{"formula": "cubic Laves phase YIr2", "xc": "GGA-PBEsol", "atomic volume [A^3/atom]": 17.5, "experimental value": "volume 17.58 Å³/atom (diffraction)"}
{"formula": "Y2Ni2Ga", "sg": "Immm", "xc": "r²SCAN", "atomic volume [A^3/atom]": 18.4}
{"formula": "CsAsO3", "sg": "Pma2", "xc": "r²SCAN", "atomic volume [A^3/atom]": 20.9}
{"formula": "SrScHO2", "sg": "P4/mbm", "xc": "r²SCAN", "atomic volume [A^3/atom]": 13.0}